La2Si3O9 [P6_3/m, hexagonal] was studied in r²SCAN0, where its total (electronic + ionic) dielectric constant equals 8.5. CuIn15Te8S16 [Cm, monoclinic] was studied in HSEsol, where its bandgap calculated with spin–orbit coupling (SOC) equals 0.67 eV, its crystal density equals 4.45 g cm⁻³ and its E_hull (compound itself excluded from the hull) equals 86 meV atom⁻¹. A (101)-oriented surface of Ti4Ru5Sn [P4/mmm, tetragonal] (film thickness 9.0 Å) was studied in HSE, where its calculated bandgap energy equals 0.00 eV. C14H8Br2N2O2Re [P-1] was studied in r²SCAN+rVV10, where its main component V_zz of the EFG tensor at Re equals 45.9 ×10²¹ V/m², its asymmetry parameter of the electric field gradient at Re equals 0.87, its magnitude of e²qQ/h at the Re site equals 2151 MHz and its maximum rhenium nuclear quadrupole resonance (NQR) frequency equals 582 MHz. Within HSE, interstitial hydrogen in Bi2AsS2 [C2/m, monoclinic] is found to have a (0/+) defect level above the top of the valence band of 0.68 eV and a (0/+) defect level below the bottom of the conduction band of 0.00 eV. Within optB88-vdW, fluorite-type PbF2 is found to have a polycrystalline shear modulus G of 22.5 GPa, an isotropic Young's modulus of 61.1 GPa, an isotropic transverse contraction ratio of 0.360, an elastic constant C11 of 107 GPa, an elastic constant C12 of 55.7 GPa and an elastic constant C13 of 55.7 GPa. As measured, it has a shear modulus of 22.97 GPa (fluorite, 300 K, Hill average of single-crystal elastic constants, ultrasonic pulse), a Young's modulus of 60.6 GPa (β), a Poisson's ratio of 0.33 (β), a C11 of 96.08 GPa (single crystal, single-crystal elastic measurement) and a C12 of 47.2 GPa (fluorite, single crystal). Ta4CN [P-3m1, trigonal] (partner: Cu(111)) was studied in r²SCAN, where its r2SCAN work of adhesion to Cu(111) equals 3.94 J/m². Nb5Mo4Pd [P4/mmm] was studied in r²SCAN, where its bulk modulus B equals 215 GPa. B2NP [Pmn21] (at 3 GPa) was studied in GGA-PBEsol, where its minimum optical phonon frequency ω_min at the Γ point (imaginary modes negative) equals 201.4 cm⁻¹, its isotropic average of the lattice thermal conductivity tensor at 300 K equals 99.30 W/m-K and its orientation-averaged phonon thermal conductivity at 300 K for isotopically pure material equals 106.3 W/m-K. CsSbO3 [R-3, rhombohedral] was studied in r²SCAN + spin-orbit coupling, where its valence-band spin splitting equals 0.00 meV, its k-linear spin-splitting coefficient of the valence band equals 0.00 eV Å, its conduction-band spin splitting Δ_c equals 0.00 meV and its spin-splitting strength α in the conduction band equals 0.00 eV Å. Hf2Ni2InSb [I-42d] was studied in r²SCAN, where its electron DOS mass m_de equals 1.2 m_e, its N_c at 300 K equals 3.4e+19 cm^-3, its splitting between the lowest and second-lowest conduction bands equals 0.00 eV, its hole mass equals 0.82 m_e, its hole density-of-states effective mass equals 3.0 m_e and its effective density of states in the valence band at 300 K equals 1.3e+20 cm^-3. Within r²SCAN, Ag3Zn2In2 [P-1] is found to have a plasma frequency ω_p of 6.96 eV, an rms Fermi velocity ⟨v_F²⟩^(1/2) of 11.9 ×10⁵ m/s, a λ × ρ_0 of 12.6 ×10⁻¹⁶ Ω m², a lowest Drude plasma frequency of 6.41 eV, a largest principal plasma frequency of 7.53 eV and a ρ_0λ along the best axis of 11.2 ×10⁻¹⁶ Ω m². Within r²SCAN, Sc2GaGe [Amm2, orthorhombic] is found to have an ε′(633 nm) of 7.3 and an optical dielectric constant (imaginary part, 633 nm) of 12. Within r²SCAN, Ti4ZnAl5 [P4/m, tetragonal] is found to have a modulus of rigidity of 84.9 GPa, a Young's modulus (Y) of 206 GPa, a Poisson ratio (ν) of 0.21, a crystal density of 4.13 g cm⁻³, an inverse volume compressibility of 118 GPa and a universal elastic anisotropy index of 0.48. A complex of interstitial fluorine and a substitutional zinc dopant in Si was studied in HSE (remark: shallow levels aren't counted), where its most positive stable charge state equals 1 e and its lowest stable charge state q_min equals -1 e. Fr3KBr4 [Cmmm, orthorhombic] (+3% strain applied along the [010] axis) was studied in GGA-PBEsol, where its strain energy equals 3.104 meV atom⁻¹ and its uniaxial stress σ (positive in tension) equals 0.706 GPa. Within r²SCAN+rVV10, RbGeCl2F [P2_1/m, monoclinic] is found to have an electron DOS mass m_de of 8.7 m_e, a N_c at 300 K of 6.4e+20 cm^-3, a splitting between the lowest and second-lowest conduction bands of 0.00 eV, a hole mass of 3.3 m_e, a hole density-of-states effective mass of 5.6 m_e and an effective density of states in the valence band at 300 K of 3.3e+20 cm^-3. BaCaCdP2 [Cmc2_1, orthorhombic] was studied in HSE, where its CBM effective mass equals 0.36 m_e. Mg2SnN [R-3m] was studied in r²SCAN, where its L* equals 82, its CIE 1976 a* coordinate equals 3, its CIE b* equals -1 and its C* equals 3. Within r²SCAN, LaCuSnS3 [Cmcm, orthorhombic] is found to have an energy above hull (E_hull) of 112 meV atom⁻¹, a cohesive energy of the solid of 4.52 eV per atom, a crystal density of 4.97 g cm⁻³ and a ΔH_f (incl. SOC) of -1.186 eV per atom. Within r²SCAN, CaRuIrAs2 [I-4m2, tetragonal] is found to have a main component V_zz of the EFG tensor at As of -2.81 ×10²¹ V/m², an asymmetry parameter of the electric field gradient at As of 0.99, a magnitude of e²qQ/h at the As site of 21.1 MHz and a maximum arsenic nuclear quadrupole resonance (NQR) frequency of 12.2 MHz. Indium incorporated on the lithium sublattice in ferroelectric LiNbO3 was studied in r²SCAN with HSE06 band edges (remark: further charges may be stable), where its E_ZPL (hole capture, initial charge +1) equals 4.43 eV, its relaxation energy for hole capture in charge state +1 equals 0.59 eV, its mean phonon energy ħω for hole capture at q = +1 equals 83 meV, its lower-bound estimate of the Huang–Rhys parameter S for hole trapping in charge state +1 equals 7.2, its classical energy barrier for hole capture by multiphonon emission at charge +1 equals 6.20 eV and its PL band maximum ħω_max for radiative capture of a VBM hole in charge state +1 equals 3.84 eV. BaMg6Ag4 [P-6m2, hexagonal] was studied in r²SCAN, where its Eliashberg coupling constant λ equals 0.47, its percentage of the electron-phonon coupling constant λ from the three lowest branches equals 30 %, its T_c equals 0.49 K, its anisotropic superconducting transition temperature equals 0.53 K, its McMillan superconducting critical temperature equals 0.63 K and its Allen-Dynes superconducting critical temperature equals 0.64 K. Within r²SCAN, a (112)-oriented surface of BaNiSn2Ge [I4mm, tetragonal] (Ge termination above BaSn2) is found to have an electron work function of 3.51 eV. Within GGA-PBEsol, oxygen incorporated on the sulfur sublattice in In2GeSTe2 [I4mm, tetragonal] (1/5 substitution) is found to have a DOS near E_F (about ±0.4 eV) of 0.331 states/eV per atom. The XPS Ag 3d5/2 signal of chalcopyrite AgInTe2 was studied in HSE, where its electron binding energy with the valence band edge E_v taken as zero equals 365.62 eV. Within r²SCAN, SrScAsH2 [Cmcm, orthorhombic] (temp. 600 K) is found to have an ω at 50% κ_ph accumulation (100 nm grains) of 94 cm⁻¹ and an ω at 90% κ_ph accumulation (100 nm grains) of 197 cm⁻¹. Within HISS, InGa3As2Sb2 [R3m] (on the lattice of InAl3As2Sb2) (remark: doubtful) is found to have a calculated bandgap energy of 0.42 eV. Al3NP2 [P-4m2, tetragonal] was studied in r²SCAN, where its unit-cell parameter a equals 3.631 Å and its c-axis lattice parameter equals 15.03 Å. RbCrOsO6 [P312, trigonal] was studied in r²SCAN, where its largest on-site spin moment (sphere-integrated) equals 1.97 μB. Sr7Au5 [C2/m, monoclinic] was studied in r²SCAN+rVV10, where its crystal density equals 6.46 g cm⁻³, its E_hull (compound itself excluded from the hull) equals 54 meV atom⁻¹, its cohesive energy of the solid equals 3.35 eV per atom and its density of states at the Fermi level equals 0.51 per eV per atom. Within r²SCAN, Sc4RhPd2 [R-3m, rhombohedral] is found to have a minimum Sc–Pd interatomic distance of 2.78 Å and a minimum Sc–Rh interatomic distance of 2.81 Å.